DFT results

Ba₃Ga₁₀GeO₂₀ [C2/m] by r2SCAN => occupation n_5p per Ba atom 5.9, occupied Ba 5p band center relative to the valence band maximum -10.11 eV, occupation n_4s per Ga atom 0.5, occupied Ga 4s band center relative to the valence band maximum -5.37 eV, occupation n_4p per Ga atom 0.8, occupied Ga 4p band center relative to the valence band maximum -3.10 eV
CuScTe₂ [R3m] by r2SCAN and r2SCAN+rVV10 => total (electronic + ionic) dielectric constant 19.9
TiCo5Bi [P3] by r2SCAN => heat of formation -0.05 eV/atom
tetragonal BFe₂, Ga at the Fe position, 1 out of 16 by r2SCAN => substitution energy E_sub 1.03 eV
ClI₂Sc [C2/m] by PET-MAD-S 1.6+D3(BJ) (machine-learned potential) => G_VRH 6.64 GPa, Young's modulus E in the Hill approximation 16.77 GPa, VRH Poisson's ratio 0.263
NiO₈Pu₂ [C2/m] by r2SCAN+U => occupation n_2p per O atom 4.4, occupied O 2p band center relative to the valence band maximum -2.51 eV
CuHfS₂SeTl [Cmcm] by r2SCAN => convex hull distance ΔE_hull 15 meV/atom, cohesive energy 4.56 eV/atom, density 7.20 g/cc, energy of formation including the spin-orbit interaction -1.067 eV/atom
CsHSn [P2₁/m] by vdW-DF-C09 => B0 14 GPa
C₂GaGeHf₄ [P-6m2] by LDA => D(E) averaged from about 0.2 eV below to about 0.2 eV above EF 0.315 states/eV per atom
RuSe₆Sr₃ [R-3c] by MS-PBEl (remark: doubtful: the average over energy may be far from the value at the Fermi level itself, and can even change the other way) => D(E) averaged from about 0.4 eV below to about 0.4 eV above EF 0.593 states/eV per atom
Ag₃BiCd₂O₆ [C2/m], biaxially strained by -1% in the (010) plane by r2SCAN => lowest Γ-point phonon frequency excluding acoustic modes (imaginary reported as negative) 36.13 cm^-1
L10 FeNi [P4/mmm] by PBEsol => magnetization M 1.57 μ_B/atom [measured: Fe0.5Ni0.5 (alloy, Fm-3m): saturation moment per atom 1.69 μB (experimental value quoted from Swartzendruber et al.)]